{"formula": "Ir5Pd", "sg": "P4/mmm", "xc": "hybrid DFT (HSE06)", "density of states within about 0.2 eV of the Fermi level [states/eV per atom]": 0.776, "shear modulus (Hill average) [GPa]": 196.0, "Young's modulus (Hill average) [GPa]": 494.8, "elastic constant C11 [GPa]": 643.4, "elastic constant C12 [GPa]": 185.6, "elastic constant C13 [GPa]": 239.1}
{"formula": "zinc-blende cadmium(II) telluride", "sg": "F-43m", "case": "cadmium–tellurium divacancy", "xc": "hybrid DFT (HSE06)", "transition level above valence band (+2/0) [eV]": 0.10, "transition level below conduction band (+2/0) [eV]": 1.41}
{"formula": "SrPtNi", "sg": "Imma", "xc": "vdW-DF2", "density of states within about 0.4 eV of the Fermi level [states/eV per atom]": 0.794}
{"formula": "Ni5Pt6", "sg": "P2/m", "xc": "DFT (r2SCAN)", "states at the Fermi level per eV per atom of its element (Ni 3d)": 1.09, "states at the Fermi level per eV per atom of its element (Pt 5d)": 0.51}
{"formula": "Mg8Rh4B", "sg": "Fd-3m", "xc": "DFT (r2SCAN)", "electrons per atom (filled shells, Rh 4d)": 8.9, "band centre from the Fermi level (filled shells, Rh 4d) [eV]": -2.40, "electrons per atom (filled shells, B 2p)": 2.4, "band centre from the Fermi level (filled shells, B 2p) [eV]": -4.82}
{"formula": "K2PaWO6", "sg": "Fm-3m", "xc": "DFT (r2SCAN)", "permittivity at 633 nm (ε1)": 1.8, "permittivity at 633 nm (ε2)": 1.3}
{"formula": "Rh5Ni", "sg": "P-3m1", "xc": "DFT-PBEsol", "net magnetic moment [μB per atom]": 0.11}
{"formula": "V2Te3", "sg": "P-1", "xc": "DFT (r2SCAN)", "states at Fermi level with spin-orbit coupling [per eV per atom]": 0.28}
{"formula": "AuGeP", "sg": "C2", "xc": "DFT (r2SCAN)", "mean on site force constant (Au) [N/m]": 175, "mean on site force constant (Ge) [N/m]": 189, "mean on site force constant (P) [N/m]": 214}
{"formula": "β-silver vanadium trioxide", "sg": "Cm", "case": "chlorine-on-oxygen substitution, crystallographic site 2a located at 0.43, 0, 0.85", "xc": "r2SCAN with HSE06 band edges", "remark": "further charges may be stable", "emission width at 300 K (hole capture at charge 0) [eV]": 0.47}
{"formula": "EuGa2Te4", "sg": "Cccm", "xc": "r2SCAN+rVV10", "calculated band gap [eV]": 0.00, "expt.": "EuGa2Te4 (Imma): band gap 1.1 eV (powder, 295 K, diffuse reflectance)"}
{"formula": "InAlO3", "sg": "P6_3/mmc", "case": "native oxygen interstitial", "xc": "r2SCAN with HSE06 band edges", "remark": "further charges may be stable", "transition level above valence band (0/-1) [eV]": 2.61, "transition level below conduction band (0/-1) [eV]": 1.44, "transition level above valence band (-1/-2) [eV]": 2.65, "transition level below conduction band (-1/-2) [eV]": 1.40}